DFT results

crystal & space group & case & theory & remark & result & measured \\
\hline
HfCu & P4/nmm & - & DFT (r2SCAN) & - & lowest principal value of ρ$_{e}$-ph at 300 K from the r2SCAN functional 14.77 μΩ·cm; resistivity anisotropy ρ$_{max}$/ρ$_{min}$ (r2SCAN) 1.85; ρ$_{ph}$(77 K) from Ziman's formula with r2SCAN 3.18 μΩ·cm; r2SCAN phonon-limited TCR at 300 K 0.352 % per K; τ$_{Drude}$ (300 K, r2SCAN) 11.7 fs; r2SCAN plasma frequency 4.89 eV & - \\
AlB2-type magnesium diboride & - & - & DFT (r2SCAN) & doubtful: it includes the strain energy of another functional's geometry & ΔE$_{f}$ -0.19 eV per atom & formation enthalpy = -13.3 kcal/mol (298 K) \\
MgOs2O6 & P312 & - & DFT (r2SCAN) & - & net magnetic moment μ 0.00 Bohr magnetons per atom & - \\
ScSbTe3 & P2/m & sheet, 3 layers & PET-OMAD-S+D3(BJ) (machine-learned potential) & - & cleavage energy E$_{cl}$ 0.66 J m-2 & - \\
K$_{2}$CrSe$_{2}$ & Cmcm, #63 & - & DFT-PBE & - & ΔE$_{f}$ -0.80 eV per atom & - \\
hexagonal close-packed magnesium metal & - & - & PET-OMAD-S (machine-learned potential) & - & B$_{0}$ 35 GPa & bulk modulus = 36.9 GPa (extrapolated to 0 K) \\
RuPo$_{2}$ & P$\bar{3}$1m, #162 & - & hybrid DFT (HSE06) & - & calculated smallest valence-to-conduction band separation at the same k-point 0.62 eV & - \\
SrPd$_{2}$AuAl$_{2}$ & Cmmm, #65 & - & DFT (r2SCAN) & - & ΔE$_{f}$ -0.76 eV per atom & - \\
Yb2TlGe2 & P4/mbm & - & DFT (r2SCAN) & - & average volume per atom 23.7 Å^3/atom & - \\
niobium monohydride & Cmme, #67 & - & linear response in r2SCAN & - & electron-phonon coupling parameter λ$_{el}$-ph 0.34 & - \\
MnCrO4 & P21/c & transition: Curie & DFT (r2SCAN) & - & magnetic disordering energy 4 meV per spin; local magnetic moment ratio m$_{disordered}$/m$_{ordered}$ 96 %; P(spin-disordered) − P(spin-ordered) -0.9 GPa & - \\
rock-salt NbC & Fm-3m & - & DFT-PBE & - & average volume per atom 11.2 Å^3/atom & volume = 11.16 Å³/atom (diffraction) \\
Na$_{2}$LiTaO$_{4}$ & C2/c, #15 & - & DFT-PBE & - & average volume per atom 11.4 Å^3/atom & - \\
Ti3Ni3BeP2 & P-62m & - & DFT (r2SCAN) & - & shear modulus μ 119 GPa; tensile modulus 296 GPa & - \\
lead manganese tungstate & R3, #146 & - & r2SCAN+U & - & ρ$_{calc}$ 9.23 g/cc; E$_{hull}$ (compound itself excluded from the hull) 2 meV atom⁻¹ & - \\
zinc dichloride & R3, #146 & - & hybrid DFT (HSE06) & - & calculated smallest valence-to-conduction band separation at the same k-point 5.77 eV & - \\